crystal & symmetry & theory & electron-phonon mass enhancement parameter λ & experiment \\
\hline
CaRhN & P42/mmc & linear response in PBEsol & 0.65 & - \\
Ti$_3$C$_2$O & P6$_3$/mmc & linear response in PBEsol & 0.27 & - \\
BaCuAs & P6$_3$/mmc & linear response in PBEsol & 0.12 & - \\
La$_{10}$Dy$_2$Al$_3$Sn & P4/mmm & linear response in r²SCAN & 1.77 & - \\
YTh & P4/mmm & linear response in PBEsol & 0.69 & - \\
PdIn & Pm-3m & linear response in PBEsol & 0.53 & - \\
SrLaCu$_2$Sb$_2$ & P$\bar{3}$m1 & linear response in PBEsol & 0.29 & - \\
PdCuBe$_2$ & P4/mmm & linear response in PBEsol & 0.36 & - \\
AgTe$_2$ & Pa$\bar{3}$ & linear response in PBEsol & 0.93 & - \\
La$_6$PbBi & Fm$\bar{3}$m & linear response in r²SCAN & 1.45 & - \\
Li$_2$ZnAl & F$\bar{4}$3m & linear response in r²SCAN & 0.32 & - \\
Nb$_2$Cd & Fmmm & linear response in PBEsol & 0.65 & - \\
CsCl-type ThBi & - & linear response in PBEsol & 0.86 & - \\
Sc$_3$AlN & Pm$\bar{3}$m & linear response in r²SCAN & 0.19 & - \\
CeRuRh & Imma & linear response in PBEsol & 0.54 & - \\
ErNb$_3$C$_4$ & R$\bar{3}$m & linear response in PBEsol & 0.97 & - \\
Li$_2$NbAgB$_4$ & P$\bar{6}$m2 & linear response in PBEsol & 0.26 & - \\
cubic PdSe$_2$ & - & linear response in PBEsol & 0.95 & - \\
RaIn2Ga2 & I4/mmm & linear response in PBEsol & 0.27 & - \\
ThHg$_2$ & P6$_3$/mmc & linear response in PBEsol & 0.29 & - \\
PdPt$_3$ & P6$_3$/mmc & linear response in PBEsol & 0.61 & - \\
Cu$_2$TlGa$_5$ & P4/nmm & linear response in r²SCAN & 0.73 & - \\
SnAs & I4mm & linear response in r²SCAN & 0.39 & SnAs (Fm-3m): electron–phonon coupling constant = 0.66 (single crystal, by McMillan's formula, inverted McMillan equation from Tc and calorimetric Debye temperature) \\
Sc$_2$ZrC$_2$ & R$\bar{3}$m & linear response in PBEsol & 0.18 & - \\